Computed values

At the DFT-PBEsol level, scheelite-type CaMoO4 shows a K0 of 82 GPa. In experiments on it, the bulk modulus is 82 GPa (high-pressure X-ray diffraction). According to DFT-PBEsol, D022 TiAl3 (I4/mmm) has an a of 3.815 Å, a c of 8.559 Å, a crystallographic density Dx of 3.434 g/cm3, a mean nearest-neighbor separation of 2.698 Å and an average bond length from Ti to its 12 closest atoms of 2.810 Å. In the lab, it shows a = 3.854, c = 8.584 Å (diffraction) and a density of 3.3 g/cm³.